Computed values

formula	symmetry	case	method	result	experiment
ordered Cs0.5Rb0.5NaSe	P4mm	-	GGA-PBEsol	wavenumber of the lowest-lying optical phonon at the Brillouin zone centre (negative if imaginary) 54.33 1/cm; mean high-frequency relative permittivity 4.128; isotropic average of the lattice thermal conductivity tensor at room temperature 0.984 W/m-K; lattice thermal conductivity κ_⊥ (normal to c) at room temperature 1.117 W/m-K; c-axis κ_lat at room temperature 0.719 W/m-K; lattice thermal conductivity (κ_xx + κ_yy + κ_zz)/3 at room temperature with one isotope per element 0.987 W/m-K	-
Sr2Pt6AlP	R-3m	-	r²SCAN	average Sr Bader charge 1.49 e; average Pt Bader charge -0.87 e; average Al Bader charge 2.13 e; average P Bader charge 0.09 e	-
LaHIBr	R3m	-	r2SCAN+rVV10	E_f -1.67 eV per atom	-
C13H18BrNO2S	P-1	-	r2SCAN+rVV10	per-atom electron population of the occupied C(2p) states 2.9; carbon 2p band centre (filled states only, valence band top at zero) -4.10 eV; per-atom electron population of the occupied H(1s) states 0.7; hydrogen 1s band centre (filled states only, valence band top at zero) -4.65 eV; per-atom electron population of the occupied O(2p) states 4.8; oxygen 2p band centre (filled states only, valence band top at zero) -3.15 eV	-
sulvanite VCu3S4	P-43m	antisite vanadium on the Cu sublattice	r2SCAN with HSE06 band edges	0–0 transition energy for electron capture starting from charge state +1 1.18 eV; structural relaxation energy after a defect of charge +1 captures an electron 0.07 eV; photoluminescence peak energy for radiative recombination of a conduction-band electron with the defect in charge state +1 1.10 eV; luminescence band width at room temperature for capture of an electron by the defect with charge +1 0.14 eV	-
PtK2C2	P-3m1	at T = 600 K	r²SCAN	cubic anharmonic force as a percentage of the harmonic force at classical thermal displacements 24; percentage of the inverse lifetime of heat-carrying phonons due to four-phonon collisions 33; 100 × κ_C/(κ_P + κ_C) 5	-
C6H8CuN10O2	P2_1/c	-	r2SCAN+rVV10	magnetization M 0.04 μB/atom	-
Pt2Si3	P63/mmc	-	r²SCAN	cell parameter a 3.910 Å; c-axis lattice parameter 12.02 Å; ρ 9.904 g cm⁻³; avg. NN distance r_NN 2.463 Å; minimum first-shell distance around Si 2.420 Å; d_max from Si to its first coordination shell 2.738 Å	Pt2Si3 (P63/mmc): a = 3.841, c = 11.924 Å (film, X-ray diffraction)
CuAsO4	C2/c	Cu_As^0 center, 36-atom simulation cell, with respect to the elemental phases	HSE	E_f 7.33 eV	-
AlV7	Cmmm	-	r²SCAN	unscreened intraband plasma energy 3.09 eV; minimum unscreened plasma energy over polarizations 2.63 eV; energy of the lowest-lying plasmon 16.96 eV; Q_LSP (−ε′/ε″) at 633 nm 0.07; percentage of solar radiation absorbed by an opaque slab 37 %; VLT (10 nm film) 21 %	-
Rb3SbTe3	R3m	fixed Cs3SbTe3 cell	B3PW91	calculated bandgap 2.32 eV	-
CuBiP2Se6	R-3	-	r2SCAN+rVV10	modulus of rigidity 14.6 GPa; Young modulus 37.2 GPa; Poisson's ratio (μ) 0.28; ρ 5.33 g cm⁻³; hydrostatic bulk modulus 22.9 GPa; Ranganathan–Ostoja-Starzewski anisotropy index 3.1	-